Simulation summary

Compound & Space group & System & lab value & Method & Result \\
\hline
Ca2C & Fm-3m & - & - & RPA@r2SCAN & formation energy 0.28 eV per atom \\
HfAl2Ge & I4/mmm & - & - & r²SCAN & bulk elastic modulus 118 GPa \\
K2ThSeS2 & C2/m & Nb on Th's site, in the growth that favours it most & - & r2SCAN+rVV10 with HSE06 band edges & charge-state +2 formation energy (E$_F$ at the VB maximum) -0.88 eV; charge-state +1 formation energy (E$_F$ at the VB maximum) -0.50 eV; charge-state 0 formation energy (E$_F$ at the VB maximum) 1.43 eV; charge-state -1 formation energy (E$_F$ at the VB maximum) 4.00 eV; charge-state -2 formation energy (E$_F$ at the VB maximum) 7.29 eV \\
Y$_3$(SeO$_3$)$_4$F & P6$_3$, No. 173 & - & - & r²SCAN & distance to the convex hull 0.0 meV per atom; cohesive energy of the solid 5.08 eV per atom; crystal density 4.18 g/cm^3 \\
sinoite (Si$_2$N$_2$O) & - & -1% uniaxial strain along [001] & unstrained Si2N2O (Cmc21): volume 11.82 Å³/atom (diffraction) & PBEsol & cell volume per atom 11.9 Å³/atom \\
TiO2 & I41/amd & Ru migration by the interstitial mechanism, anatase, charge +4, unpaired electrons: 2 & - & HSE06 & ΔE$_m$ for 3D migration 1.57 eV \\
LiFe$_2$P$_3$O$_{10}$ & P2$_1$/m, No. 11 & - & - & HSE06 & calculated energy gap 4.02 eV \\
ordered SnTe$_{0.2}$Se$_{0.8}$ & C2/m, No. 12 & - & - & r2SCAN+rVV10 & elastic constant C$_{44}$ 27.3 GPa; elastic constant C$_{55}$ 39.5 GPa; elastic constant C$_{66}$ 57.2 GPa; elastic constant C$_{15}$ -8.8 GPa; elastic constant C$_{25}$ -17.9 GPa; elastic constant C$_{35}$ 25.8 GPa \\